formula & symmetry & system & theory & result & experimental value \\
\hline
Cl3 I3 W2 & P-62m & - & r2SCAN+U+rVV10 & ρ_calc 5.25 g cm⁻³; energy relative to competing phases 55 meV/atom & - \\
Mo1 Se1 Te1 & P63mc & sheet, 2 layers thick & PET-OMAD-S+D3(BJ) (machine-learned potential) & cleavage energy 1.05 J/m² & - \\
K1 O3 Ta1 & Pm-3m & biaxially strained by +2% in the (001) plane & LAK & volume 13.3 Å3/atom & unstrained K1 O3 Ta1 (Pm-3m): volume 12.69 Å³/atom (298 K, diffraction) \\
Li2 O6 Te1 Zr1 & R3 & - & HSE06 & calculated electronic band gap 4.86 eV & band gap 4.06 eV \\